With r²SCAN+rVV10, we obtain for a Pt(111)/N-terminated tungsten carbide-type TaN(101̄2) stack a spacing of 1.88 Å.
With r²SCAN+rVV10, we obtain for C₁₆H₁₆S₂ (P2₁/c) a volume of 10 Å³/atom.
With r²SCAN+rVV10, we obtain for CrGeSe₃ (R3̄) an elastic constant (C15) of -4.8 GPa.
Calculations on FePtSe (P3̄m1) (with the lattice vectors of FeNiSe) with r²SCAN+D3(BJ) yield a magnetic moment of 1.0 μB/atom.
Calculations on SrPt₂P (P6₂22) with r2SCAN yield an interband ε2 (0.5 eV) of 35, an interband ε2 (0.75 eV) of 30, an interband ε2 (1 eV) of 16, an interband ε2 (1.25 eV) of 19, an interband ε2 (1.5 eV) of 14 and an interband ε2 (2 eV) of 19.
With r²SCAN+U, we obtain for Cr₂(SO₄)₃ (R3̄) a magnetic moment of 0.0 μB/atom.
Calculations on W3VCN (Imm2) (+3% biaxial strain in the (010) plane) with r2SCAN (remark: without LO-TO splitting) yield a highest zone-center phonon of 667 cm-1.
With r²SCAN+U, we obtain for ZnCoSi2O6 (C2/c) a rms displacement at 298 K (Si, a) of 0.065 Å, a rms displacement at 298 K (Si, b) of 0.071 Å, a rms displacement at 298 K (Si, c) of 0.062 Å, a rms displacement at 298 K (O, a) of 0.082 Å, a rms displacement at 298 K (O, b) of 0.094 Å and a rms displacement at 298 K (O, c) of 0.080 Å.
Calculations on Y2CoSi (Amm2) with r2SCAN yield a shear modulus of 39.9 GPa, a Young's modulus of 101 GPa, a Poisson ratio of 0.27, a density of 5.07 g/cm³, a hydrostatic bulk modulus of 72.2 GPa and a universal anisotropy index of 0.62.
With r²SCAN shifted to the HSE06 gap+SOC, we obtain for AcI2F (R3m) a refractive index at long wavelengths of 2.00, an electronic permittivity of 4.01, a refractive index at 589 nm of 2.06, a birefringence at long wavelengths of 0.055, a birefringence at 589 nm of 0.061 and a Abbe number of 24.
Calculations on Cu₃AlO₆ (Pmmn) with r2SCAN yield a magnetic moment of 0.0 μB/atom.
With rev-vdW-DF2, we obtain for TaN (Cmcm) a volume of 11 Å³/atom. Measurements on TaN (P6/mmm) find a volume of 11.31 Å³/atom (diffraction).
Calculations on CaCuPuSe3 (Cmcm) with r2SCAN yield a field gradient Vzz (Ca) of -1.52 ×10²¹ V/m², a field gradient's asymmetry (Ca) of 0.46, a quadrupole coupling size (Ca) of 1.50 MHz, a highest NQR line (Ca) of 0.314 MHz, a field gradient Vzz (Cu) of 1.05 ×10²¹ V/m² and a field gradient's asymmetry (Cu) of 0.82.
Calculations on amorphous 46.9ZnO-41.3SnO₂-11.7In₂O₃ (mol%) with r²SCAN+rVV10 (remark: a learned potential made the glass) yield a Cahill-Pohl minimum thermal conductivity at 300 K of 0.94 W/(m K), a Cahill-Pohl minimum thermal conductivity at high temperature of 1.1 W/(m K), a longitudinal speed of sound of 5.16 km/s and a transverse speed of sound of 2.57 km/s.
Calculations on FeCoRh₄Ga₂ (P4/mmm) with r2SCAN yield a states at the Fermi level per eV per atom of its element (Fe 3d) of 0.073, a states at the Fermi level per eV per atom of its element (Co 3d) of 0.63, a states at the Fermi level per eV per atom of its element (Rh 4d) of 0.11, a states at the Fermi level per eV per atom of its element (Ga 4s) of 0.014 and a states at the Fermi level per eV per atom of its element (Ga 4p) of 0.065.
With PET-OMAD-S (machine-learned potential), we obtain for MgScRh₄ (F4̄3m) a lowest optical phonon at the zone centre (negative if imaginary) of -29.36 cm⁻¹.
With r2SCAN, we obtain for pyrochlore Eu₂Pt₂O₇ an interband ε2 (0.5 eV) of 2.0, an interband ε2 (0.75 eV) of 1.4, an interband ε2 (1 eV) of 1.8, an interband ε2 (1.25 eV) of 1.0, an interband ε2 (1.5 eV) of 0.88 and an interband ε2 (2 eV) of 0.57.
With HSE06+SOC, we obtain for hole-type charge carriers in Hf₂SeS₃ (P3̄m1) a Seebeck coefficient at 300 K (doping 1e+18 per cm³) of 560 μV/K, a Seebeck coefficient at 300 K (doping 1e+19 per cm³) of 363 μV/K, a Seebeck coefficient at 300 K (doping 1e+20 per cm³) of 178 μV/K and a Seebeck coefficient at 300 K (doping 1e+21 per cm³) of 43 μV/K.
With MVS, we obtain for Sn₂Si₃Ge₅ (R3m) a calculated smallest direct gap of 0.500 eV.
Calculations on Ir₂Ga₅ (C2/c) with r2SCAN yield a volume of 16 Å³/atom.
With r2SCAN, we obtain for Ag₇ZnCr₈Zr₈S₃₂ (Fmm2) a shear modulus of 26 GPa and a Young's modulus of 71 GPa.
With r²SCAN+rVV10, we obtain for CsAgTiTe3 (P21/m) an energy above hull of 36 meV/atom, a cohesive energy of 3.55 eV/atom, a density of 5.83 g/cm³ and a formation energy with spin-orbit coupling of -0.818 eV/atom.
Calculations on D023 HfAl₃ with r2SCAN yield a plasma energy (a) of 5.1 eV and a plasma energy (c) of 3.7 eV.
With r²SCAN+rVV10, we obtain for SiC(100) (F4̄3m) deposited on hexagonal CdS(101̄0) a shortest distance across of 1.88 Å.